We ran r2SCAN+U on Na<sub>3</sub>Fe(AsO<sub>4</sub>)(BO<sub>3</sub>) in P2<sub>1</sub>/m, #11 and found that its largest spin moment within a sphere is 3.98 μB.

We ran r2SCAN+U on MgV2O4 in P-1 and found that its largest spin moment within a sphere is 1.46 μB. Measurements on MgV2O4 (tetragonally distorted spinel, I-4m2) find an ordered moment of 0.47 μB (for V, neutron diffraction).